Calculations on Mo4Ti12N15 (I4/mmm) with DFT (r2SCAN) yield a magnetic moment per atom of 0.00 μB/atom.
Calculations on Al4BaNa2Si4O16 (Iba2) with r2SCAN with spin–orbit coupling yield a r2SCAN-calculated gap including spin-orbit effects of 5.52 eV.
With hybrid DFT (HSE06), we obtain for RuS2O8 (C2/m) a calculated band-gap energy of 2.79 eV.
With DFT (r2SCAN), we obtain for YZr2In (P4/mmm) an occupation n_4d per Y atom of 2.2, a centre of gravity of the occupied Y 4d states with respect to the Fermi energy of -1.45 eV, an occupation n_4d per Zr atom of 3.1, a centre of gravity of the occupied Zr 4d states with respect to the Fermi energy of -1.16 eV, an occupation n_5s per In atom of 1.1 and a centre of gravity of the occupied In 5s states with respect to the Fermi energy of -6.00 eV.
Calculations on AgPd14Nb (P4/mmm) with DFT (r2SCAN) yield an occupation n_4d per Nb atom of 3.8, a centre of gravity of the occupied Nb 4d states with respect to the Fermi energy of -3.37 eV, an occupation n_4d per Pd atom of 9.3, a centre of gravity of the occupied Pd 4d states with respect to the Fermi energy of -2.58 eV, an occupation n_4d per Ag atom of 9.8 and a centre of gravity of the occupied Ag 4d states with respect to the Fermi energy of -4.37 eV.
With r2SCAN+rVV10 with HSE06 band edges, we obtain for Pm-3m TlCl(110) on P-4m2 Ga2AsP(100) [zincblende (110)] a VBO (TlCl relative to Ga2AsP) of -1.85 eV and a CBO (TlCl relative to Ga2AsP) of -1.35 eV.
With r2SCAN with spin–orbit coupling, we obtain for TlHgSbS3 (P21/m) a spin splitting of the valence band of 0.00 meV, a valence-band spin-splitting strength αv of 0.00 eV Å, a conduction band spin-splitting energy of 0.00 meV and a spin-splitting strength α in the conduction band of 0.00 eV Å.
Calculations on Ir2SrGeSi (P4/nmm) with DFT (r2SCAN) yield an unscreened plasma energy of the conduction electrons of 3.89 eV, a lowest of the three principal unscreened plasma energies of 1.84 eV, a lowest-energy plasmon of 17.08 eV, a −ε′/ε″ (633 nm) of 0.44, an opaque-surface solar absorptance α_sol of 42 % and a daylight transmission at 10 nm thickness of 33 %.
Calculations on ZnCo4Ti (F-43m) with DFT (r2SCAN) yield a density of 7.90 g/cc.
Calculations on Cu3VSe4(110) [P-43m]/LaTaO4(100) [P21/c] with r2SCAN+rVV10 yield a minimum distance across the interface d_min of 1.88 Å.
With r2SCAN+rVV10 with HSE06 band edges, we obtain for Te-site Dy in BaTeS3 (Pnma) (remark: further charges may be stable; 4f levels left out) an ε(3+/+) − Ev of 0.24 eV, an Ec − ε(3+/+) of 2.44 eV, an ε(+/−) − Ev of 0.97 eV and an Ec − ε(+/−) of 1.71 eV.
With DFT (r2SCAN), we obtain for SrZr3N4 (R-3m) a volume-specific absorption cross-section σ_abs/V of a small sphere in H₂O (400–700 nm) of 33 μm²/μm³ and a volume-specific absorption cross-section σ_abs/V of a small sphere in H₂O (700–1350 nm) of 8.3 μm²/μm³.
With r2SCAN+U, we obtain for PuLiKCl5 (C2/c) a V/N of 30.4 Å³/atom.
With PET-OMAD-S (machine-learned potential), we obtain for VNb3O10 (P1) ((001) in-plane biaxial strain of +1.6%) a V/N of 11.8 Å³/atom.
With DFT (r2SCAN), we obtain for a (100)-oriented PdSe surface (P42/m) (outermost layer half a plane of Pd, subsurface 2 Se) an average surface stress (fxx + fyy)/2 (positive in tension) of 0.4 N/m.
Calculations on InCd3 (Pm-3m) with DFT (r2SCAN) (remark: without LO-TO splitting) yield a maximum zone-center phonon frequency (no LO-TO splitting) of 117 cm-1.
Calculations on InSiTe3 (P-31m) with r2SCAN+rVV10 yield a u_rms of In along c at 298 K of 0.169 Å, an rms displacement of In perpendicular to c at 298 K of 0.118 Å, a u_rms of Si along c at 298 K of 0.140 Å, an rms displacement of Si perpendicular to c at 298 K of 0.100 Å, a u_rms of Te along c at 298 K of 0.140 Å and an rms displacement of Te perpendicular to c at 298 K of 0.111 Å.
With DFT (r2SCAN), we obtain for Y4C (P-3m1) a principal EFG component Vzz at the C site of 0.51 ×10²¹ V/m² and a C-site field-gradient asymmetry parameter of 0.00.
When C5H3ClN2O2 (P1) is measured, the volume is 11.50 Å³/atom (100 K, diffraction). With HSE06+D3(BJ), we obtain for C5H3ClN2O2 (P1) a V/N of 11.7 Å³/atom.
Calculations on PbSrLi2O4 (I-42m) with DFT (r2SCAN) yield an in-plane (ab) hole effective mass of 2.3 m_e and a hole eff. mass (c direction) of 5.9 m_e.
Calculations on ordered CaMg0.5Zn0.5AsCl (R3m) with hybrid DFT (HSE06) yield a calculated min. direct gap of 2.18 eV, a density of 3.19 g/cc and an E_compound − E_competing phases of 11 meV per atom.
With optB88-vdW, we obtain for Y2C3N6 (C2/m) a V/N of 12.8 Å³/atom.
With r2SCAN+rVV10, we obtain for C2H6OS (P21/c) a mean Bader effective charge QB of C of -0.23 e, a mean Bader effective charge QB of H of 0.09 e, a mean Bader effective charge QB of O of -1.35 e and a mean Bader effective charge QB of S of 1.28 e.
With DFT (r2SCAN), we obtain for NdB3O6 (C2/c) a closest B–O contact distance of 1.33 Å and a closest Nd–O contact distance of 2.38 Å.
Experiment gives CuLaOSe (P4/nmm) a band gap of 2.8 eV (powder, diffuse reflectance absorption edge). Calculations on CuLaOSe (P4/nmm) (r²SCAN-relaxed geometry) with PBE0 yield a calculated min. direct gap of 3.41 eV.
With DFT (PBEsol), we obtain for Al4NiRh2 (R-3m) an elastic tensor component C33 of 253.9 GPa, an elastic tensor component C44 of 71.97 GPa, a Poisson's ratio νH in the Hill approximation of 0.296, a vL (polycrystal) of 6.525 km/s, a transverse elastic wave velocity in the polycrystal of 3.511 km/s and a Debye temperature ΘD from the average sound velocity of 483.3 K.
Calculations on Pt2ZrS4Se2 (Cm) with SCAN+rVV10 (remark: doubtful: the cells may differ in a second way, such as a distortion that only some of them made, so their differences needn't come from the stated change) yield a hole effective mass mh* harmonically averaged over directions of 1.668 m_e.
Calculations on AuMo7 (P4/mmm) with mBEEF yield an average DOS within approximately ±0.2 eV of the Fermi level of 0.850 states/eV per atom.
With r2SCAN with spin–orbit coupling, we obtain for conduction electrons in In3ScY2Te6 (C2/m) (remark: The undoped crystal's own electrons and holes change the coefficient by 10 μV/K or more up to 10²⁰ per cm³ at 300 K, up to 10²¹ at 600 K and up to 10²¹ at 900 K, and the second set's often at heavier doping and lower temperature too. Those values hang on the overlap, and on giving electrons and holes the same relaxation time. r2SCAN can close a real gap. HSE06 gives these bands no gap) a thermoelectric power (TEP) at room temperature with doping of 1e+18 per cubic centimetre of -33 uV/K, a thermoelectric power (TEP) at room temperature with doping of 1e+19 per cubic centimetre of -42 uV/K, a thermoelectric power (TEP) at room temperature with doping of 1e+20 per cubic centimetre of -91 uV/K and a thermoelectric power (TEP) at room temperature with doping of 1e+21 per cubic centimetre of -51 uV/K.
Calculations on I4/mmm SrO2(001) on Ia-3 In2O3(100) with r2SCAN+rVV10 yield a minimum distance across the interface d_min of 2.12 Å.
With DFT (r2SCAN), we obtain for Nb5GaC2 (Immm) a V/N of 14.5 Å³/atom.
Experiment gives unstrained FeC2N2S2 (C2/m) an ordered moment of 4.95 μB (for Fe, 10 K, neutron powder diffraction). Calculations on FeC2N2S2 (C2/m) (-0.75% axial strain in the [100] direction) with HISS (remark: not the ground state) yield a largest single-site spin moment (m_max) of 3.489 Bohr magnetons.